Q: What does r2SCAN+rVV10, from the Fermi surface give for Ca3PbN in Pnma, No. 62?
A: The average plasma frequency is 3.03 eV.

Task: estimate the r2SCAN+rVV10, from the Fermi surface result for Sr2NbO4 in I4/mmm, No. 139.
Answer: average plasma frequency 2.98 eV

Q: What does r2SCAN+rVV10, from the Fermi surface give for Cs2Pd3Bi3 in P-6m2, No. 187?
A: The average plasma frequency is 2.67 eV.

Task: estimate the r2SCAN+rVV10, from the Fermi surface result for PdSeCl in P4_2/mmc, No. 131.
Answer: average plasma frequency 4.51 eV

Task: estimate the r2SCAN+rVV10, from the Fermi surface result for Th2Pd2P in I4/mmm.
Answer: average plasma frequency 3.46 eV

Task: estimate the r2SCAN+rVV10, from the Fermi surface result for Td-molybdenum ditelluride.
Answer: average plasma frequency 1.04 eV

Q: What does r2SCAN+D4, from the Fermi surface give for RhGa3 in Cmcm, No. 63?
A: The average plasma frequency is 4.39 eV.

Q: What does r2SCAN, from the Fermi surface give for ZrNiSi3 in Cmmm, No. 65?
A: The average plasma frequency is 3.27 eV.

Q: What does r2SCAN, from the Fermi surface give for CuW3O9 in P4/mmm, No. 123?
A: The average plasma frequency is 3.97 eV.

Task: estimate the r2SCAN+rVV10, from the Fermi surface result for Ca3In4N2 in I4/mmm, No. 139.
Answer: average plasma frequency 4.99 eV

Task: estimate the r2SCAN, from the Fermi surface result for Sr4Pt4GeP3 in P2_1, No. 4.
Answer: average plasma frequency 1.40 eV

Q: What does r2SCAN+rVV10, from the Fermi surface give for 3R-tantalum disulfide?
A: The average plasma frequency is 2.30 eV.
Experiment gives TaS2 (P63/mmc) a plasma energy of 2.98 eV (roughly, in the basal plane, from the integrated optical conductivity, on a single crystal).

Q: What does r2SCAN+rVV10, from the Fermi surface give for K3PtGe4 in Pmmn, No. 59?
A: The average plasma frequency is 3.26 eV.

Task: estimate the r2SCAN, from the Fermi surface result for La6B2C3Br3 in P2/m, No. 10.
Answer: average plasma frequency 2.19 eV

Task: estimate the r2SCAN, from the Fermi surface result for Fe3Pd in Fm-3m, No. 225.
Answer: average plasma frequency 6.19 eV

Task: estimate the r2SCAN+rVV10, from the Fermi surface result for dicalcium nitride in R-3m, No. 166.
Answer: average plasma frequency 2.82 eV
As measured, it has a plasma energy of 2.78 eV (Drude-Lorentz fit to reflectivity).

Task: estimate the r2SCAN, from the Fermi surface result for RbFeH3 in P6_3/mmc, No. 194.
Answer: average plasma frequency 2.90 eV

Task: estimate the r2SCAN, from the Fermi surface result for Hf3In4 in P4/mbm, No. 127.
Answer: average plasma frequency 2.18 eV

Task: estimate the r2SCAN, from the Fermi surface result for SrZnGe in P6_3/mmc, No. 194.
Answer: average plasma frequency 1.39 eV

Task: estimate the r2SCAN+rVV10, from the Fermi surface result for Ho2CuSb4 in C2/m, No. 12.
Answer: average plasma frequency 4.23 eV

Q: What does PBEsol, from the Fermi surface give for TiNiP in Pnma, No. 62?
A: The average plasma frequency is 2.14 eV.

Q: What does r2SCAN, from the Fermi surface give for Mg3Cd in P63/mmc?
A: The average plasma frequency is 5.98 eV.

Q: What does PBE, from the Fermi surface give for LiIr2B in Fm-3m, No. 225?
A: The average plasma frequency is 9.19 eV.

Task: estimate the r2SCAN, from the Fermi surface result for SrIn3 in Pm-3m, No. 221.
Answer: average plasma frequency 6.90 eV

Task: estimate the r2SCAN, from the Fermi surface result for Zr2HI6 in Amm2, No. 38.
Answer: average plasma frequency 1.61 eV

Task: estimate the r2SCAN+rVV10, from the Fermi surface result for ScCoSi2 in Cmcm, No. 63.
Answer: average plasma frequency 4.70 eV

Q: What does r2SCAN+rVV10, from the Fermi surface give for NiAlSi2 in P3m1, No. 156?
A: The average plasma frequency is 4.13 eV.

Task: estimate the r2SCAN, from the Fermi surface result for La3Pt2Si in Cmcm.
Answer: average plasma frequency 2.69 eV

Q: What does r2SCAN+rVV10, from the Fermi surface give for PtBe12 in I4/mmm?
A: The average plasma frequency is 4.20 eV.

Task: estimate the r2SCAN, from the Fermi surface result for ε-diiron nitride.
Answer: average plasma frequency 2.69 eV

Q: What does r2SCAN, from the Fermi surface give for Li13Pb3 in R-3m?
A: The average plasma frequency is 3.95 eV.

Task: estimate the r2SCAN, from the Fermi surface result for ZrTe3 in P21/m.
Answer: average plasma frequency 3.86 eV